DFT results

Task: estimate the r²SCAN result for Ni2Co3O8(001) [No. 12] (terminated by 2 O, with 2 Co beneath).
Answer: E_vac − EF 6.55 eV

Task: estimate the r²SCAN result for LiNiUS3 [P21/m].
Answer: Ni local moment -0.80 μ_B and U local moment 1.90 μ_B

Q: What does r2SCAN+rVV10 give for KSnSb [R-3m]?
A: The bulk modulus B0 is 26 GPa.

Q: What does r²SCAN give for Cs2PbO3 [No. 63]?
A: The magnetic moment per atom is 0.00 Bohr magnetons per atom.

Task: estimate the LDA result for FeCo2AlC [No. 123] (+2% biaxial strain in the (100) plane).
Answer: N(E) within ~0.2 eV of EF 0.931 states/eV per atom, DOS spin polarization near EF -25.54 % and largest on-site spin moment 0.408 μ_B

Q: What does r2SCAN with HSE06 band edges give for interstitial Si in Ca5Si2N6 [C2/m]?
A: The (0/1+) level relative to the valence band maximum is 2.05 eV, the (0/1+) level's depth below the conduction band minimum is 1.68 eV, the (1−/0) level relative to the valence band maximum is 2.35 eV, the (1−/0) level's depth below the conduction band minimum is 1.38 eV, the (2−/1−) level relative to the valence band maximum is 3.04 eV and the (2−/1−) level's depth below the conduction band minimum is 0.68 eV.

Q: What does r2SCAN+U+rVV10 give for Fe3IBr7 [No. 1]?
A: The magnetic moment per atom is 0.00 Bohr magnetons per atom.

Task: estimate the HSE result for a random alloy of YV0.25Cr0.75O3 [Pnma].
Answer: theoretical energy band gap 3.04 eV

Task: estimate the r2SCAN+U result for Y2CoPdO6 [No. 14] (at 600 K).
Answer: phonon thermal conductivity (κph) 2.9 W m-1 K-1, κ_lat without phonon-isotope scattering 2.9 W m-1 K-1, lattice thermal conductivity of a polycrystal with 100 nm grains 2.5 W m-1 K-1, lattice heat diffusivity 0.86 mm²/s, isochoric heat capacity Cv 3.40 MJ/(m³ K) and specific-heat-weighted anharmonic phonon linewidth in percent of frequency 4.3

Task: estimate the r²SCAN result for Mg2In8Al [No. 123].
Answer: density of states at the Fermi level 0.40 per eV per atom

Q: What does MACE-MPA-0 (machine-learned potential) give for Cu5PS4Cl2 [No. 38]?
A: The lowest zone-center optical phonon frequency (negative if imaginary) is -41.60 cm-1.

Task: estimate the r²SCAN result for copper disulphide [No. 58].
Answer: V/N 16.4 Å³ per atom
When CuS2 (P21) is measured, the volume is 15.46 Å³/atom (293 K, diffraction).

Q: What does r²SCAN give for potassium fluoroboratoberyllate [No. 155] (at 300 K)?
A: The intragranular κ_lat along the a axis (grain size 100 nm) is 4.1 W m-1 K-1, the κL along b in a single 100 nm grain is 4.1 W m-1 K-1 and the lattice contribution to the thermal conductivity along c within one grain of size 100 nm is 1.0 W m-1 K-1.

Task: estimate the PET-OMat-S (machine-learned potential) result for Ag4SiGeSe6 [No. 8].
Answer: VRH shear modulus G 12.97 GPa, polycrystalline Young's modulus (Hill) 35.57 GPa, isotropic Poisson ratio (VRH) 0.371, polycrystalline longitudinal elastic wave velocity vl 3.442 km s⁻¹, shear sound speed (polycrystalline) 1.560 km s⁻¹ and Debye temperature from elastic wave velocities 176.5 K

Task: estimate the r²SCAN result for the (11-21) surface of TiMnGe [P-62m] (no spin).
Answer: surface energy σ 2.21 J/m²

Q: What does r²SCAN give for La3BiO7 [No. 63]?
A: The 6p orbital population per Bi atom (occupied states) is 1.1, the centroid of the occupied Bi 6p PDOS (E_VBM = 0) is -3.90 eV, the 2p orbital population per O atom (occupied states) is 4.8 and the centroid of the occupied O 2p PDOS (E_VBM = 0) is -1.65 eV.